Computed values

crystal & space group & system & measured & method & theoretical energy gap [eV] \\
\hline
Ag$_2$GaBTeSe$_3$ & P1, no. 1 & - & - & PBEsol & 0.77 \\
KH$_4$F$_5$ & I4$_1$/a, no. 88 & - & - & GW (G0W0@r2SCAN) & 13.31 \\
Cd$_3$Zn$_3$S$_4$Se$_2$ & C2/m, no. 12 & at the lattice parameters of Cd$_3$Sn$_3$S$_4$Se$_2$ & - & PBEsol & 0.24 \\
C3H9B3Cl9N3Si3 & R3c & - & - & HSE06 & 6.32 \\
WMo$_3$N$_6$ & P6$_3$/mcm, no. 193 & - & - & HSE06 & 0.00 \\
(NH$_4$)$_2$Pb$_2$BiTe$_3$F$_3$ & R3m, no. 160 & - & - & HSE06 & 1.68 \\
Y$_6$NiGe$_2$ & P-62m, no. 189 & - & - & HISS & 0.00 \\
Mo$_8$Fe & I4/mmm, no. 139 & - & - & r2SCAN & 0.00 \\
Ti$_6$CuP$_2$ & P-62m, no. 189 & - & - & r2SCAN & 0.00 \\
Y$_3$Ni(110) surface & Pnma, no. 62 & 8.3 Å thick film & bulk Y3Ni (Pnma): band gap = 0 eV (metallic, no gap) & LDA & 0.00 \\
SrAg2GeS4 & I222 & - & SrAg2GeS4 (tetragonal): band gap = 1.73 eV & HSE06 & 1.39 \\
Li$_2$Np$_2$VS$_6$ & C2/m, no. 12 & - & - & HSE06 & 1.36 \\
RbYS$_2$ & R-3m, no. 166 & - & RbYS2 (R-3m): band gap = 4.04 eV (doped, band edge in photoluminescence excitation) & HSE06 & 3.26 \\
ZnTi$_3$O$_7$ & R3, no. 146 & - & - & r2SCANh & 4.18 \\
C$_{20}$H$_{16}$Cl$_4$Cu$_4$N$_4$ & P-1, no. 2 & - & - & HSE06+D3(BJ) & 2.66 \\
CsCl-type YbIr(110) surface & - & 13.9 Å thick film & - & HSEsol & 0.00 \\